crystal; symmetry; expt.; functional; remark; energy of formation [eV per atom]
trigonal magnesium germanium arsenide (MgGeAs₂); P3m1; -; AM05; -; -0.10
orthorhombic NbNiAl; Cmcm; -; r2SCAN+rVV10; -; -0.49
rhombohedral NaNCO; R3m; formation enthalpy = -405 kJ/mol (298.15 K, critically evaluated thermochemical data); LDA; -; -1.06
hexagonal trititanium aluminide (Ti₃Al); P6₃/mmc; formation enthalpy = -100.4 kJ/mol (300 K); rev-vdW-DF2; doubtful: it includes the strain energy of another functional's geometry; -0.29
Na2PdZnH6; Fm-3m; -; PBEsol; -; -0.19
KScSeS; P3m1; -; r2SCAN+rVV10; -; -1.93
tetragonal LaCuAs₂; P4/nmm; -; PBEsol; -; -0.89
Ba2MnSb2; Ibam; -; r2SCAN+rVV10; -; -1.07
LaRh2B2C; I4/mmm; -; r²SCAN; -; -0.67
orthorhombic TlFe₂Se₂; Cmcm; -; r²SCAN; -; -0.37
cubic Ni₃Sb₄O₆F₆; I4̄3m; -; r2SCAN+U; -; -1.90
orthorhombic NaAlVO₄; Cmc2₁; -; r²SCAN; -; -2.70
Sr3CaS4; Pm-3m; -; PBEsol; -; -2.19
monoclinic cadmium pyrophosphate (Cd₂P₂O₇); C2/m; -; r²SCAN; -; -2.12
Sn3SiC4; P-43m; -; PBEsol; -; 0.56
Y2WO6; P-421m; Y2WO6 (P2/c): formation enthalpy = -2929 kJ/mol; PBE; -; -3.02
rhombohedral MgInAlO₄; R3m; -; r²SCAN; doubtful: it includes the strain energy of another functional's geometry; -2.72
orthorhombic Rb₂P₂S₆; Immm; -; HSE06+D3; -; -0.81
orthorhombic CsYMgTe₂Se; Cmcm; -; r2SCAN+rVV10; -; -1.60
orthorhombic Ca₂Ni₃Si₆; Cmmm; -; r²SCAN; -; -0.56
In2GaAs3; I-4m2; -; PBE; -; -0.26
monoclinic CsBTeS; C2/m; -; r2SCAN+rVV10; -; -0.71
Cr2V3O6; C2; -; r2SCAN+U; -; -2.18
rhombohedral Li₃RhSi; R3m; -; r2SCAN+rVV10; -; -0.44